DFT results

Experimentally, ThOTe (P4/nmm) has a volume of 21.47 Å³/atom (diffraction).
Task: estimate the r2SCAN+rVV10 result for ThOTe (P4/nmm).
Answer: V/N 21.7 Å³/atom

Q: What does r2SCAN meta-GGA give for N6NpPu2Y3 (C2/m)?
A: The V/N is 14.9 Å³/atom.